When Sr4Al6O12S (I-43m) is calculated with an estimate of Ce³⁺'s light (r²SCAN+U ΔSCF and a learned potential's force constants), the predicted Stokes shift ΔS of the Ce³⁺ activator is 0.16 eV and the estimated FWHM of each of the two Ce³⁺ emission bands at 300 K is 158 meV. We ran DFT (r2SCAN) on Y3TaN4 (Cmmm, no. 65) and found that its real permittivity ε′ at 633 nm is -3.7 and its imaginary part of the dielectric constant at a wavelength of 633 nm is 2.0. We ran DFT (r2SCAN) on Bi6GaO12 (R-3) and found that its ρ_calc is 9.16 g/cm³. When ZrSb4O12 (I4/mmm, no. 139) is calculated with DFT (r2SCAN), the shortest Sb–O bond length is 1.93 angstrom and the shortest Zr–O bond length is 2.24 angstrom.